First-principles data

rock salt KCl (Fm3̄m) (under 2 GPa) was studied in PET-OMAD-S (machine-learned potential), where its modulus of rigidity (Hill average) equals 11.31 GPa, its isotropic Young's modulus in the Voigt–Reuss–Hill (VRH) scheme equals 29.89 GPa, its C11 equals 65.96 GPa, its C12 equals 8.89 GPa, its C44 equals 5.39 GPa and its Poisson's ratio (Voigt–Reuss–Hill average) equals 0.322. In experiments on KCl (Fm-3m) at ambient pressure, the shear modulus is 9.6 GPa (polycrystal, 298 K), the C11 is 40.5 GPa (298 K, isothermal) and the Poisson's ratio is 0.277 (isotropic average of measured elastic constants). In experiments on KCl (NaCl structure, Fm-3m) at ambient pressure, the C44 is 6.33 GPa (single crystal, ultrasonic pulse superposition). In experiments on KCl (cubic, Fm-3m) at ambient pressure, the Young's modulus is 25 GPa (polycrystal, 293 K) and the C12 is 6.9 GPa (single crystal, 298 K, adiabatic).
Within PET-OMat-S (machine-learned potential), In₂Al₄As₄BiP (P3m1) (1:1 superlattice) is found to have a modulus of rigidity (Hill average) of 26.91 GPa, an isotropic Young's modulus in the Voigt–Reuss–Hill (VRH) scheme of 69.55 GPa, a C11 of 93.73 GPa, a C12 of 36.08 GPa, a C13 of 34.19 GPa and a C33 of 106.8 GPa.
Within PBE+D3(BJ), Janus SnSSe is found to have a modulus of rigidity (Hill average) of 21.49 GPa, an isotropic Young's modulus in the Voigt–Reuss–Hill (VRH) scheme of 53.66 GPa, a C11 of 113.8 GPa, a C12 of 31.00 GPa and a C13 of 16.18 GPa.
rock salt RbBr (Fm3̄m) was studied in GGA-PBE, where its modulus of rigidity (Hill average) equals 6.34 GPa, its isotropic Young's modulus in the Voigt–Reuss–Hill (VRH) scheme equals 16.15 GPa, its C11 equals 27.20 GPa, its C12 equals 4.28 GPa and its C44 equals 4.17 GPa. Experimentally, RbBr (Fm-3m) has a shear modulus of 6.46 GPa, a Young's modulus of 16.71 GPa (NaCl structure, polycrystal, 298 K, Voigt-Reuss-Hill average of single-crystal constants, from single-crystal elastic constants), a C11 of 31.52 GPa (cubic, single crystal, 300 K), a C12 of 4.74 GPa (4.2 K) and a C44 of 4.085 GPa (4.2 K).
Within GGA-PBEsol, GaBP2 (P3m1) is found to have a modulus of rigidity (Hill average) of 81.56 GPa, an isotropic Young's modulus in the Voigt–Reuss–Hill (VRH) scheme of 196.7 GPa, a C11 of 217.2 GPa, a C12 of 52.21 GPa and a C13 of 40.84 GPa.
Ba₂NBr (C2/m) was studied in PET-OMAD-S (machine-learned potential), where its modulus of rigidity (Hill average) equals 17.15 GPa, its isotropic Young's modulus in the Voigt–Reuss–Hill (VRH) scheme equals 44.67 GPa, its max. Γ phonon freq. (computed cell) equals 332.2 cm-1, its Poisson's ratio (Voigt–Reuss–Hill average) equals 0.302, its polycrystalline P-wave velocity equals 3.356 km s⁻¹ and its polycrystalline transverse sound velocity equals 1.786 km s⁻¹.
chalcopyrite-ordered Ga₀.₅In₀.₅As was studied in SevenNet-0 (machine-learned potential), where its modulus of rigidity (Hill average) equals 20.76 GPa, its isotropic Young's modulus in the Voigt–Reuss–Hill (VRH) scheme equals 54.41 GPa, its C11 equals 71.36 GPa, its C12 equals 36.50 GPa, its C13 equals 37.17 GPa and its C33 equals 66.75 GPa.
ScAlP2 (P3m1) was studied in PET-MAD-S 1.6 (machine-learned potential), where its modulus of rigidity (Hill average) equals 17.06 GPa, its isotropic Young's modulus in the Voigt–Reuss–Hill (VRH) scheme equals 47.44 GPa, its C11 equals 103.3 GPa, its C12 equals 52.27 GPa, its C13 equals 55.26 GPa and its C33 equals 119.0 GPa.
PbSb2O6-type SrSb₂O₆ (P3̄1m) was studied in GGA-PBEsol, where its modulus of rigidity (Hill average) equals 47.73 GPa, its isotropic Young's modulus in the Voigt–Reuss–Hill (VRH) scheme equals 123.2 GPa, its C11 equals 226.4 GPa, its C12 equals 106.8 GPa and its C13 equals 53.01 GPa.
In2AlNAs2 (I-4m2) was studied in PET-OMAD-S (machine-learned potential), where its modulus of rigidity (Hill average) equals 36.20 GPa, its isotropic Young's modulus in the Voigt–Reuss–Hill (VRH) scheme equals 93.93 GPa, its C11 equals 140.3 GPa, its C12 equals 35.59 GPa, its C13 equals 59.56 GPa and its C33 equals 106.3 GPa.
TaSiC₂ (P4̄m2) was studied in PET-OMAD-S (machine-learned potential), where its modulus of rigidity (Hill average) equals 80.45 GPa, its isotropic Young's modulus in the Voigt–Reuss–Hill (VRH) scheme equals 213.8 GPa, its C11 equals 368.6 GPa, its C12 equals 87.88 GPa, its C13 equals 161.3 GPa and its C33 equals 318.9 GPa.
TiNbN₂ (P6̄m2) was studied in MACE-MPA-0 (machine-learned potential), where its modulus of rigidity (Hill average) equals 139.4 GPa, its isotropic Young's modulus in the Voigt–Reuss–Hill (VRH) scheme equals 366.1 GPa, its C11 equals 590.6 GPa, its C12 equals 193.8 GPa, its C13 equals 167.9 GPa and its C33 equals 693.7 GPa.